Q: What does r2SCAN+rVV10 give for amorphous C56Si44 at 2.352 g/cm³ (remark: a learned potential made the glass; this method failed its lab check; its conductivities tend to be low)?
A: The Allen–Feldman (AF) thermal conductivity at T = 300 K is 1.08 W/m·K and the thermal diffusivity at 300 K is 0.592 mm²/s.

Q: What does GGA-PBEsol give for Be2Ni3Si in P-3m1?
A: The V/N is 9.4 A^3/atom.

Q: What does r²SCAN give for RuCuO4 in Cmmm?
A: The highest magnetic moment on any atom is 0.65 μB, the magnetisation μ0M is 0.00 T, the magnitude of the spin polarisation P at the Fermi energy is 0.00 % and the energy by which FM order is favored over the best competing order is -33 meV per magnetic atom.

Q: What does r²SCAN give for Zr2HfSe4 in C2/m?
A: The orbital-resolved DOS at EF for Hf 5d (eV⁻¹ per Hf atom) is 0.82, the orbital-resolved DOS at EF for Zr 4d (eV⁻¹ per Zr atom) is 0.67 and the orbital-resolved DOS at EF for Se 4p (eV⁻¹ per Se atom) is 0.085.

Q: What does HSE06+SOC give for valence-band holes in ordered Ba0.5Ca0.5Te2 in P4/nbm?
A: The thermopower at 600 K for a doping level of 1e+18 cm⁻³ is 490 μV K⁻¹, the thermopower at 600 K for a doping level of 1e+19 cm⁻³ is 297 μV K⁻¹ and the thermopower at 600 K for a doping level of 1e+20 cm⁻³ is 125 μV K⁻¹.

Q: What does r²SCAN give for SrCa5Cd3 in P63/mcm?
A: The V/N is 33.1 A^3/atom.

Q: What does HSE06 give for the (001) face of SbO5P in C2/c (terminated by half a plane of Sb over O, from the bulk band edges)?
A: The surface electron affinity χ is 3.98 eV.

Q: What does r²SCAN give for Y4LaS6 in Cmcm?
A: The principal EFG component Vzz at the La site is 14.2 ×10²¹ V/m², the asymmetry parameter of the electric field gradient at La is 0.75, the magnitude of e²qQ/h at the La site is 70.8 MHz and the position of the highest-frequency peak in the lanthanum NQR spectrum is 14.3 MHz.

Q: What does r²SCAN give for LaPd2GaSi in P4/nmm?
A: The ε′(633 nm) is -4.1 and the imaginary permittivity ε″ at 633 nm is 12.

Task: estimate the PBEsol+DMFT result for Heusler GaFe2Ti (+1.5% equibiaxial strain in (001)).
Answer: maximum PM-phase persistent d-shell moment 0.640 μB, maximum instantaneous local moment of a d shell 1.868 μB and m*/m_band 1.783

Q: What does r²SCAN give for zavaritskite (bismuth oxide fluoride) in P4/nmm?
A: The magnetization M is 0.00 Bohr magnetons per atom.

Task: estimate the r2SCAN+rVV10 result for Cd(NO3)2·4H2O in Fdd2.
Answer: V/N 9.1 A^3/atom

Q: What does r2SCAN+U give for NiMg3O4 in R-3m?
A: The computed Eg is 3.94 eV.

Task: estimate the r²SCAN result for InScRb2O4 in P-3m1.
Answer: E_f -2.33 eV/atom

Task: estimate the r2SCAN+U result for Pd3FeBi2O8 in P-1.
Answer: E_f -1.12 eV/atom

Task: estimate the r2SCAN+U result for Li3Fe2(AsO4)3 in P21/c.
Answer: nearest-neighbour bond length d(As–O) 1.66 angstrom, nearest-neighbour bond length d(Fe–O) 1.89 angstrom and nearest-neighbour bond length d(Li–O) 1.91 angstrom

Task: estimate the r2SCAN+rVV10 result for C14H12CuN4O4 in P21/c.
Answer: per-atom electron population of the occupied N(2p) states 3.3, N 2p-band center vs. VBM (occupied states) -5.82 eV, per-atom electron population of the occupied H(1s) states 0.7 and H 1s-band center vs. VBM (occupied states) -7.00 eV

Q: What does r²SCAN give for BiFeSc4 in C2/c?
A: The nearest-neighbour bond length d(Sc–Fe) is 2.65 angstrom and the nearest-neighbour bond length d(Sc–Bi) is 3.08 angstrom.

Task: estimate the r2SCAN+rVV10 result for Sc3AsTe3 in P63/m (at 600 K) (remark: metallic, and in good metals electrons carry most of the heat; the lattice part leaves out scattering by electrons, so may be too high).
Answer: lattice thermal conductivity along the a axis 0.90 W/m·K, b-axis lattice thermal conductivity 0.90 W/m·K and c-axis lattice thermal conductivity 2.3 W/m·K

Task: estimate the MACE-MPA-0 (machine-learned potential) result for Sr3Sc3Ge2NbO14 in P321.
Answer: wavenumber of the lowest-lying optical phonon at the Brillouin zone centre (negative if imaginary) 21.95 cm⁻¹

Q: What does r2SCAN+U and HSE06 give for h-yttrium orthoferrite in P63/mmc?
A: The wavenumber of the highest-lying longitudinal polar phonon is 729 cm⁻¹.

Q: What does r2SCAN+rVV10 give for Sr2GeSe4 in P21?
A: The electron effective mass m* is 0.86 mₑ.

Q: What does HSE06+SOC give for valence-band holes in YLiS2 in R-3m?
A: The peak relaxation-time-normalized power factor at 300 K is 8.8 ×10¹⁰ W/(m K² s), the peak relaxation-time-normalized power factor at 600 K is 26 ×10¹⁰ W/(m K² s) and the peak relaxation-time-normalized power factor at 900 K is 51 ×10¹⁰ W/(m K² s).

Task: estimate the LDA result for copper germanium telluride in Imm2.
Answer: V/N 26.2 A^3/atom

Task: estimate the rigid-ion Morse (force field) result for lithia in P42/mnm.
Answer: V/N 10.0 A^3/atom
Experiment gives Li2O (Fm-3m) a volume of 8.23 Å³/atom (diffraction).

Task: estimate the HSE06 result for CoCu6Al7 in P2/m.
Answer: E_f -0.22 eV/atom

Task: estimate the r2SCAN with HSE06 band edges result for N on the O site in Ca2BiO6As in Cmc21 (position 4a, x/a = 0, y/b = 0.18, z/c = 0.76).
Answer: zero-phonon line (ZPL) for electron capture at q = 0 2.76 eV, lattice reorganization energy λ (e⁻ capture, initial q = 0) 0.90 eV, mean phonon energy ħω for electron capture at q = 0 61 meV, S (Huang–Rhys, lower bound) for e⁻ capture at q = 0 14.7, configuration-coordinate crossing-point barrier for electron capture by the 0 charge state 0.97 eV and free-to-bound emission peak (radiative electron capture, initial q = 0) 1.86 eV

Task: estimate the r²SCAN result for an interstitial He atom in Rh6LaGe4 in P-6m2.
Answer: binding energy of a single interstitial He atom -2.81 eV, change in cell volume induced by one extra helium atom 6.8 Å3 and change in the cell's net magnetic moment due to a single helium interstitial 0.00 μB

Q: What does HSE06 give for interstitial H (H_i) diffusion in tungsten diselenide in P63/mmc (bulk 2H, 1+ charge state)?
A: The ΔEm for migration in the (0 0 1) plane is 1.05 eV.

Task: estimate the r2SCAN+SOC result for valence-band holes in AlBaH5 in Pna21.
Answer: peak relaxation-time-normalized power factor at 300 K 7.4 ×10¹⁰ W/(m K² s), peak relaxation-time-normalized power factor at 600 K 19 ×10¹⁰ W/(m K² s) and peak relaxation-time-normalized power factor at 900 K 30 ×10¹⁰ W/(m K² s)

Task: estimate the r²SCAN result for GaSrGe in P63/mmc.
Answer: unscreened Drude plasma energy 2.86 eV, lowest bare plasma energy over all polarisations 2.47 eV, lowest-energy plasmon 12.90 eV, solar absorptance of an opaque sample 53 % and width of the hyperbolic region 0.23 eV

Q: What does r²SCAN give for Ga2CaAs2 in R-3m?
A: The computed smallest direct gap is 0.23 eV.